Q: What does r2SCAN give for La3PtCu in P-1?
A: The total spin moment M_spin with spin–orbit coupling (SOC) is 0.25 μB per formula unit.

Q: What does r2SCAN+D3(BJ) give for InBi2Te4 in R3m (R3m order with 30% unlike pairs)?
A: The crystal density is 7.427 g/cm3, the mean distance to the closest neighbouring atom is 3.059 angstrom, the cell length a is 4.362 angstrom and the c-axis lattice parameter is 84.93 angstrom.

In experiments on USb2 (P4/nmm), the volume is 26.59 Å³/atom (diffraction).
Q: What does r2SCAN give for uranium diantimonide in P4/nmm, No. 129?
A: The volume is 28.0 Å³/atom.

Q: What does r2SCAN+rVV10 give for SbSe₂ in C2/m, No. 12?
A: The energy above the convex hull is 10 meV per atom, the cohesive energy per atom is 2.97 eV/atom, the crystal density is 5.46 g/cm3 and the SOC-corrected formation energy is -0.224 eV/atom.

Task: estimate the DD-r2SCANH result for AlSi₂P in R3m, No. 160.
Answer: calculated energy gap 1.51 eV

Task: estimate the PBEsol result for Mg₃PdZn₂ in P4/mmm, No. 123.
Answer: volume 16.6 Å³/atom

Q: What does r2SCAN give for Ca2TeO5 in C2/c?
A: The density of states effective mass for electrons is 0.50 m_0, the effective conduction band density of states (300 K) is 8.9e+18 cm^-3, the CB1–CB2 separation is 1.84 eV, the hole effective mass m_h* is 5.2 m_0, the DOS effective mass m*_DOS (holes) is 5.2 m_0 and the effective DOS N_v (T = 300 K) is 3e+20 cm^-3.

Q: What does r2SCAN give for In3PAs2 in I-4m2?
A: The volume is 27.6 Å³/atom.